Calculated properties

ZnSO4 [Pnma], O vacancy, site 8d at 0.12 0.07 0.33, in the growth that favours it most; r2SCAN with HSE06 band edges (remark: further charges may be stable; By its imaginary polar vibration the perfect crystal would distort at 0 K, and these numbers are for the undistorted form); defect formation energy of the +2 charge state for EF at the valence band edge: -3.30 eV; defect formation energy of the +1 charge state for EF at the valence band edge: -0.82 eV; defect formation energy of the 0 charge state for EF at the valence band edge: 0.85 eV
orthorhombic LaSc26Bi13 [Amm2]; r2SCAN+rVV10 (remark: the magnetic order is undecided); largest atomic magnetic moment: 0.37 μB; saturation magnetic polarisation Js: 0.08 T; magnitude of the spin polarization at the Fermi level: 15 %; energy gain of the FM state over the most stable alternative spin configuration: 0.0 meV per magnetic atom
La6SiAs2Se3 [C2/m]; r2SCAN+rVV10; reflectivity at 450 nm: 30 %; reflectivity at 550 nm: 27 %; reflectivity at 633 nm: 23 %; reflectivity at 650 nm: 24 %
Pb2Hf2Ge11O30 [P-31m], (0001) surface; HSE06, as a correction to r2SCAN+rVV10 (remark: about 1.6 eV less on a face of like energy); surface HSE06 ionization potential: 10.83 eV; HSE06 electron affinity of the most stable surface: 8.16 eV
tetragonal Co3Pd5 [P4/mmm], double counting: fixed, kelvin: 600; PBEsol+DMFT at 600 K with a fixed double counting, paramagnetic; energy gap from paramagnetic DMFT: 0.0 eV; DMFT long-time local moment along one axis in the paramagnetic state, maximum over sites: 1.90 μB; highest DMFT-calculated instantaneous local moment along the quantization axis: 2.01 μB
tetragonal CdIn2SnBr6 [P4mm]; HSE06; calculated Eg: 1.66 eV
film of tetragonal KrF2 (101) on orthorhombic Ta3N5 (023); r2SCAN+rVV10; work of separation: 2.90 J/m²; shortest interatomic distance across the interface: 1.87 Å; interfacial dipole energy: 1.80 eV
PbNbO3 [Pm-3m], on the lattice of PbTiO3; PBEsol+DMFT; largest local d moment surviving at long times in the paramagnet: 0.148 μB; largest instantaneous d-shell magnetic moment: 1.483 μB; quasiparticle mass renormalisation: 1.154
monoclinic InSb3Te6(20-1) slab [P2_1/m]; r2SCAN+rVV10; surface energy: 0.27 J/m²
orthorhombic Ag2SbTe2Se [Cmc2_1]; HSE06; calculated Eg: 0.00 eV
cubic europium hexaboride [Pm-3m]; r2SCAN; principal EFG component Vzz at the B site: -1.16 ×10²¹ V/m²; electric field gradient asymmetry η at the boron nucleus: 0.00; B quadrupolar coupling constant CQ (absolute value): 1.13 MHz; highest NQR transition frequency for B: 0.567 MHz
monoclinic Sb4TeSe5 [Cm]; r2SCAN+D3(BJ); bulk modulus K: 33 GPa
film of cubic MgAg (111) on hexagonal WS2 (0001); r2SCAN+rVV10 with HSE06 band edges (remark: this method failed a lab check: a barrier's change between two metals on one substrate); n-type barrier height: 0.44 eV; p-type barrier height: 1.06 eV
monoclinic Li2UTi2Se6 [C2/m]; r2SCAN; principal EFG component Vzz at the Li site: 0.02 ×10²¹ V/m²; principal EFG component Vzz at the Ti site: 0.89 ×10²¹ V/m²; electric field gradient asymmetry η at the titanium nucleus: 0.43; Ti quadrupolar coupling constant CQ (absolute value): 5.32 MHz; highest NQR transition frequency for Ti: 1.12 MHz
P63/mmc NbSe2(0001) on R-3m LaCuO2(11-20); r2SCAN+rVV10 with HSE06 band edges (remark: this method failed a lab check: a barrier's change between two metals on one substrate); n-type barrier height: 2.98 eV; p-type barrier height: 0.841 eV
tetragonal AcNpN2F [P4/nmm]; r2SCAN; minimum neptunium–nitrogen bond distance d_min: 2.07 Å; minimum actinium–fluorine bond distance d_min: 2.60 Å
trigonal Ba3SrTa2O9 [P-3m1]; HSE06; a-axis length: 5.944 Å; density: 7.140 g/cm³; average nearest-neighbor distance: 2.173 Å [expt.: a = 5.95, c = 7.47 Å (powder)]
tetragonal strontium tungsten oxide [P4/nbm], Cl at the O position, in the growth that favours it most; r2SCAN with HSE06 band edges (remark: further charges may be stable); defect formation energy of the +1 charge state for EF at the valence band edge: -1.48 eV; defect formation energy of the 0 charge state for EF at the valence band edge: 2.04 eV
cubic Ga8SbAs7 [F-43m]; HSE06 + SOC; thermoelectric power of the undoped crystal at 600 K with density-of-states scattering: -684 uV/K; thermoelectric power of the undoped crystal at 900 K with density-of-states scattering: -450 uV/K
hexagonal Ba7I2Br12 [P-6]; r2SCAN+rVV10; elastic constant C11: 46.7 GPa; elastic constant C12: 26.0 GPa; elastic constant C13: 21.4 GPa; elastic constant C33: 39.0 GPa; elastic constant C44: 12.6 GPa
hexagonal TlICl2 [P6_3/mmc]; r2SCAN+rVV10 shifted to the HSE06 gap; refractive index n (λ → ∞): 1.89; electronic part of the relative permittivity (εel): 3.58; real part of the complex refractive index at 589 nm: 1.97; Δn (long-wavelength limit): 0.509; optical anisotropy Δn (589 nm): 0.602; V-number: 15
NdFeO3 [Pnma], (012) surface; r2SCAN; surface energy: 1.38 J/m²
tetragonal SrV2O4 [I4_1/amd]; r2SCAN+U; energy gain of the most stable altermagnetic configuration over the lowest non-altermagnetic one: -13.9 meV per magnetic atom
hexagonal CeNiZn [P-62m]; r2SCAN; mean atoms-in-molecules (AIM) charge on Ce: 1.23 e; mean atoms-in-molecules (AIM) charge on Ni: -0.93 e; mean atoms-in-molecules (AIM) charge on Zn: -0.30 e